| Formula | Symmetry | Functional | V/N [Å³ per atom] | experimental value |
|---|---|---|---|---|
| ZrMo4O14 | P-1 | rev-vdW-DF2 | 15.0 | - |
| Y2BC2 | I4/mmm | r2SCAN | 14.5 | - |
| Sr5Mg2In | Pbam | r2SCAN | 40.5 | - |
| Na2Fe(HPO3)2 | Pnma | r2SCAN+U | 11.7 | volume = 11.67 Å³/atom (diffraction) |
| OsTeSe | P2/m | PBEsol | 20.6 | - |
| BeNa2F4 | I-42m | PBEsol | 12.8 | BeNa2F4 (P21/c): volume = 12.51 Å³/atom (diffraction) |
| PdPtH6 | R-3 | SevenNet-l3i5 (machine-learned potential) | 8.7 | - |
| Pd2PtAg | P4/mmm | EAM (force field) | 15.2 | - |